Within MS2, BCa3N3 in P4/mmm, no. 123 ((001) plane strained biaxially by -3.6%) is found to have a volume of 14.0 Å³ per atom. In experiments on unstrained BCa3N3 (P4/mmm), the volume is 14.78 Å³/atom (diffraction).
BiGeSbTe4 in R3m, no. 160 was studied in rev-vdW-DF2, where its volume equals 31.8 Å³ per atom.